DFT results

Co2GaNb in P4/mmm by MACE-MPA-0 (machine-learned potential) => softest optical mode frequency at q = 0 (negative if unstable) 113.7 cm^-1
OP2Si2 in Cmc2_1 by PET-MAD-S 1.6 (machine-learned potential) => softest optical mode frequency at q = 0 (negative if unstable) 105.3 cm^-1, κl,avg (300 K) 31.94 W/(m K), average κL at 300 K (isotopically pure) 32.19 W/(m K)
Si2SrTi in Pmc2_1 by PET-OMAD-S (machine-learned potential) => softest optical mode frequency at q = 0 (negative if unstable) 114.8 cm^-1
B2NP in P-4m2 by PBEsol => softest optical mode frequency at q = 0 (negative if unstable) 401.7 cm^-1
Cu3Pt2 in P-3m1 by r2SCAN => softest optical mode frequency at q = 0 (negative if unstable) 89.28 cm^-1
tetragonal lanthanum carbide in I4/mmm, at 4 GPa by PET-OMat-S (machine-learned potential) => softest optical mode frequency at q = 0 (negative if unstable) 285.0 cm^-1
lanthanum(III) phosphate (LaPO4) in I4_1/amd by PET-OMAD-S (machine-learned potential) => softest optical mode frequency at q = 0 (negative if unstable) 70.02 cm^-1
Au2HfZn in Fm-3m by PET-OMAD-S (machine-learned potential) => softest optical mode frequency at q = 0 (negative if unstable) 85.27 cm^-1
B1 columbium carbide, uniaxial [110] strain of -1.2% by PET-OMAD-S (machine-learned potential) => softest optical mode frequency at q = 0 (negative if unstable) 516.5 cm^-1
LiLuO2 in I4_1/amd by PET-OMAD-S (machine-learned potential) (remark: doubtful: it relaxed to a cell whose proportions differ from the given one's by over 8%) => softest optical mode frequency at q = 0 (negative if unstable) -58.95 cm^-1
ZnO in F-43m, +2.4% biaxial strain in the (001) plane, other dimensions held by PBE+D3 => softest optical mode frequency at q = 0 (negative if unstable) 350.4 cm^-1
cubic diamond (carbon), uniaxial [001] strain of +1.6%, laterally clamped by PBEsol => softest optical mode frequency at q = 0 (negative if unstable) 1283 cm^-1
CHfTa in P3m1 by PET-MAD-S 1.6 (machine-learned potential) => softest optical mode frequency at q = 0 (negative if unstable) 124.5 cm^-1
cubic ReO3 in Pm-3m, -0.75% uniaxial strain along [110] by PET-OMAD-S (machine-learned potential) => softest optical mode frequency at q = 0 (negative if unstable) 351.9 cm^-1
Mg2Sb2Sr in P-3m1, -2% equibiaxial strain in (0001) by PBEsol => softest optical mode frequency at q = 0 (negative if unstable) 76.40 cm^-1, κl,avg (300 K) 6.691 W/(m K), lattice contribution to the thermal conductivity normal to the c axis at 300 K 6.502 W/(m K), lattice contribution to the c-axis thermal conductivity at 300 K 7.071 W/(m K), average κL at 300 K (isotopically pure) 6.791 W/(m K)
lutecium (Lu) in P6_3/mmc, at 2 GPa by PBEsol => softest optical mode frequency at q = 0 (negative if unstable) 75.11 cm^-1, phonon-limited basal-plane resistivity at 300 K 51.25 uOhm cm, phonon-limited resistivity along the c axis at 300 K 23.88 uOhm cm, total EPC strength λ 0.600, mean free path of electrons at 300 K 2.696 nm [measured: Lu (P63/mmc) at ambient pressure: resistivity 76.6 μΩ cm (in the basal plane, 295 K, handbook value), resistivity 34.7 μΩ cm (single crystal, along c, 298 K), electron–phonon coupling constant 0.31]